First-principles data

formula  space group  case  theory  remark  result  lab value
Cs₂N₃Br (112) surface  I4/mmm, no. 139  -  r2SCAN+rVV10  -  surface energy γ 0.24 J m-2  -
PuCsH₂F₆  C2/c, no. 15  -  r2SCAN  -  distance between the nearest hydrogen and fluorine atoms 1.07 Å; distance between the nearest plutonium and fluorine atoms 2.34 Å; distance between the nearest cesium and fluorine atoms 2.89 Å  -
GdSiBO₅  P2₁/c, no. 14  -  r2SCAN+U, at the ground state's structure  -  estimated E_C − E_5d(Ce³⁺) 0.82 eV  -
Sc-Pt-Ga compound Sc₃Pt₄Ga₄  Immm, no. 71  -  r2SCAN  -  unscreened free-carrier plasma energy ħω_p 3.96 eV; lowest unscreened intraband plasma energy over electric-field directions 3.10 eV; lowest-energy plasmon 13.31 eV; localized surface plasmon resonance quality factor −ε_1/ε_2 at 633 nm 0.05; fraction of incident sunlight absorbed by an opaque specimen 39 %; visible light transmission (VLT) through a 10 nm film 25 %  -
Ag5Sc2F12  C2/m  -  r2SCAN  -  EFG V_zz (Sc) -3.63 ×10²¹ V/m²; quadrupole asymmetry parameter for scandium 0.05; abs(C_Q) for Sc 19.3 MHz; highest ν_NQR(Sc) 4.14 MHz  -
barium hafnium oxide (Ba₃Hf₂O₇)  I4/mmm, no. 139  -  G0W0 with spin-orbit coupling  -  calculated bandgap 5.66 eV  -
Fe-Pt compound Fe₂Pt  C2/m, no. 12  -  r2SCAN  -  Bader volume averaged over Fe sites 10.8 Å^3; Bader volume averaged over Pt sites 18.6 Å^3  -
sodium yttrium ruthenium hydride (NaYRuH₆)  F4̄3m, no. 216  H vacancy, in the growth that favours it most  r2SCAN with HSE06 band edges  -  defect formation energy at the valence band maximum (q = +1) -1.04 eV; defect formation energy at the valence band maximum (q = 0) 0.83 eV; defect formation energy at the valence band maximum (q = -1) 4.07 eV  -
Zr-Ni compound ZrNi₃  R3̄m, no. 166  -  r2SCAN  -  mean interband ε″ (800–2500 nm) 30  -
copper mercury aluminum selenide (CuHg₂AlSe₄)  I4̄, no. 82  electron trapped by its own lattice distortion  r2SCAN+rVV10  no self-trapped carrier was found  self-trapping energy 0.00 eV  -
Ca-Ni-Sn compound Ca₂NiSn₈  P4/mmm, no. 123  -  r2SCAN  -  unscreened free-carrier plasma energy ħω_p 4.53 eV; lowest unscreened intraband plasma energy over electric-field directions 4.48 eV; lowest-energy plasmon 13.52 eV; localized surface plasmon resonance quality factor −ε_1/ε_2 at 633 nm 1.1; fraction of incident sunlight absorbed by an opaque specimen 22 %; visible light transmission (VLT) through a 10 nm film 18 %  -
ThI3Cl  C2/m  -  r2SCAN+rVV10  -  occupied Cl 3p band centre relative to the VBM -3.57 eV  -
1T-TaTe2  P-3m1  -  rVV10  -  mean atomic volume 28.2 Å³ per atom  TaTe2 (C2/m): volume 26.32 Å³/atom (diffraction)
Ga₂O₃(100) (β-gallia structure) with a Rh(111) overlayer  -  -  r2SCAN+rVV10  this method failed a lab check: a work of adhesion's change between two substrates  work of separation W_sep 0.990 J m-2; work of adhesion W_ad (at most 2γ_metal) 0.988 J m-2; equilibrium wetting angle θ_eq 129 °  -
HfO₂ with a crystalline MoScN₂ overlayer, with 2 interfacial O atoms per nm²  -  -  r2SCAN with HSE06 band edges  a learned potential made the glass; doubtful  hole barrier height 3.177 eV  -
niobium selenide (Nb₅Se₈)  C2/m, no. 12  -  PBEsol+DMFT at 600 K with a fixed double counting, paramagnetic  -  charge gap of the paramagnetic DMFT solution 0.0 eV; m*/m_DFT from DMFT 1.30; DMFT-calculated electronic heat capacity coefficient per f.u. 11.6 mJ/(mol K²); instantaneous on-site magnetic moment m_inst (DMFT) 1.832 Bohr magnetons; long-time local moment from DMFT 0.59 Bohr magnetons  -
Mn2RhIn  F-43m  -  HSE06  not the ground state  net magnetic moment μ 2.13 μ_B/atom  -
K₄SrC₃N₆  Im3̄m, no. 229  -  HSE06  -  calculated direct band gap 5.16 eV  -
Mg₄TeSe₂S  P4̄m2, no. 115  Li on the Mg site, site 2g at 0 0.5 0.15, in the growth that favours it most  r2SCAN+rVV10 with HSE06 band edges  further charges may be stable  defect formation energy at mid-gap 0.33 eV  -
thallium silver scandium bromide (TlAgScBr₆)  C2, no. 5  -  r2SCAN+rVV10  -  mean atomic volume 31.9 Å³ per atom  -
TiNb2Mo3  Cmmm  -  PET-OMat-S (machine-learned potential)  -  lowest zone-center optical phonon frequency (negative if imaginary) 56.28 cm-1  -
Ta-Ru-Pd compound TaRuPd₂  P4/mmm, no. 123  -  r2SCAN  -  shortest Pd–Pd distance 2.71 Å; distance between the nearest tantalum and ruthenium atoms 2.71 Å  -
Ti-Rh-Zn compound TiRh₅Zn₂  I4/mmm, no. 139  -  r2SCAN  -  electronic density of states at the Fermi level N(E_F) 0.47 per eV per atom  -
Ag2CuSnS4  I-4  -  PET-OMat-S (machine-learned potential)  -  modulus of rigidity (Hill average) 15.09 GPa; Young's modulus (Voigt–Reuss–Hill average) 41.72 GPa; single-crystal elastic constant C11 71.79 GPa; single-crystal elastic constant C12 57.03 GPa; single-crystal elastic constant C13 52.03 GPa; single-crystal elastic constant C33 67.54 GPa  -
zinc-blende indium phosphide  -  interstitial Fe atom  the study of a defect in HSE06 (with r2SCAN's lattice and size correction)  -  min(E_T − E_V, E_C − E_T) for the deepest defect level in HSE06 0.63 eV  -
yttrium aluminum oxide (Y₄Al₂O)  I4/mmm, no. 139  on the lattice of Y4In2O  r2SCAN  doubtful: the average over energy may be far from the value at the Fermi level itself, and can even change the other way  N(E) within ~0.2 eV of E_F 0.395 states/eV per atom  -
strontium gallium tantalate  I4/m, no. 87  Li on the Sr site  r2SCAN with HSE06 band edges  -  transition level ε(0/-1) measured from the VBM 0.74 eV; transition level ε(0/-1) measured down from the CBM 4.93 eV  -
Mg3WN4  Pmn21  C on N's site, site 4b at 0.23 0.68 0.6  r2SCAN with HSE06 band edges  -  N_unpaired (q = +1) 2; N_unpaired (q = 0) 1; N_unpaired (q = -1) 0.00  -
Mg-Pd-Pt compound Mg₂Pd₈Pt₃  P1̄, no. 2  -  r2SCAN  -  elastic tensor component C45 -13.8 GPa; elastic tensor component C46 -11.9 GPa; elastic tensor component C56 9.1 GPa  -
rubidium cadmium phosphide (RbCdP)  P4/nmm, no. 129  -  PET-OMat-S+D3(BJ) (machine-learned potential)  without LO-TO splitting  highest optical phonon frequency at Γ 251 cm-1  -
Hf3Ti2Se8Te2  -  sheet  optPBE-vdW  -  WF 5.32 eV  -
BaP10  Cmc21  -  r2SCAN  signs depend on the cell's orientation  piezoelectric constant d15 -7.9 pC/N; piezoelectric constant d24 -12.0 pC/N; piezoelectric constant d31 0.6 pC/N; piezoelectric constant d32 -5.3 pC/N; piezoelectric constant d33 -1.7 pC/N  -